Calculated properties

DFT (r2SCAN) run on Ag6Au2Sb (space group Immm) finished: volume = 18.3 Å3/atom
DFT (r2SCAN) run on VAgGa (space group P4/nmm) finished: volume = 15.3 Å3/atom
r2SCAN+rVV10 run on C₄H₁₀ClN (space group Pnma) finished: volume = 8.8 Å3/atom; vs experiment: volume 9.74 Å³/atom (200 K, diffraction)
r2SCAN+rVV10 run on AgBiTe (space group C2/m) finished: volume = 29.6 Å3/atom